{"formula": "MgScCu2", "sg": "P4/mmm", "xc": "SCAN", "remark": "doubtful: it includes the strain energy of another functional's geometry", "formation enthalpy [eV/atom]": -0.25}
{"formula": "Sr2Au2BiP", "sg": "P-6m2", "xc": "r2SCAN+rVV10", "n(P 3p) per atom summed over filled states": 4.4, "barycentre of the filled part of the P 3p band referenced to the Fermi energy [eV]": -3.26}
{"formula": "Nb2Si2CGe3", "sg": "Cmm2", "case": "at the lattice parameters of Pb2Si2CGe3", "xc": "r2SCAN", "DOS within ~0.2 eV of EF [states/eV per atom]": 0.766}
{"formula": "MgFe4P12O36", "sg": "P1", "xc": "r2SCAN+U", "μ0M [T]": 0.15, "P(EF) [%]": -100}
{"formula": "BaCa2Zn2Sn2", "sg": "R-3m", "xc": "r2SCAN", "volume [A^3/atom]": 28.4}
{"formula": "Al4Sb3P", "sg": "P-43m", "xc": "r2SCAN", "volume [A^3/atom]": 27.0}
{"formula": "ZnP2S6", "sg": "C2/c", "case": "substitutional N on the S site, Wyck. 8f, x/a = 0.15, y/b = 0.44, z/c = 0.58", "xc": "r2SCAN with HSE06 band edges", "remark": "further charges may be stable", "(0/1-) charge transition level above the VBM [eV]": 0.80, "(0/1-) charge transition level below the CBM [eV]": 2.24}
{"formula": "fergusonite LuNbO4", "case": "substitutional F on the O site, Wyckoff position 8f (0.17, 0.29, 0.66), at the chemical potential limit most favorable to the defect", "xc": "r2SCAN with HSE06 band edges", "remark": "further charges may be stable", "charge-state +1 formation energy (EF at the VB maximum) [eV]": -3.12, "charge-state 0 formation energy (EF at the VB maximum) [eV]": 0.92}
{"formula": "amorphous GaSe (atomic ratio Ga:Se = 8:92)", "xc": "r2SCAN with HSE06's shift", "remark": "a learned potential made the glass; this method failed a lab check: Tauc gap, between like materials", "calculated Tauc band gap [eV]": 1.351}
{"formula": "CdO", "sg": "Fm-3m", "case": "+1.6% biaxial strain in the (001) plane, other dimensions held", "xc": "HISS", "remark": "without LO-TO splitting", "highest Γ-point phonon frequency [cm^-1]": 260, "experimental value": "unstrained CdO (rocksalt, Fm-3m): highest zone-centre phonon 262 cm⁻¹ (infrared measurements)"}
{"formula": "Ba2Y3Si2O8F5", "sg": "Pba2", "case": "at 300 kelvin", "xc": "r2SCAN", "50% quantile of the κL-weighted phonon frequency distribution for a 100 nm grain size [cm^-1]": 45, "90% quantile of the κL-weighted phonon frequency distribution for a 100 nm grain size [cm^-1]": 308}
{"formula": "HfFeSi", "sg": "Pnma", "case": "(101) surface, ending in HfSi over Hf", "xc": "r2SCAN", "direction-averaged surface stress (tensile positive) [N/m]": 1.5}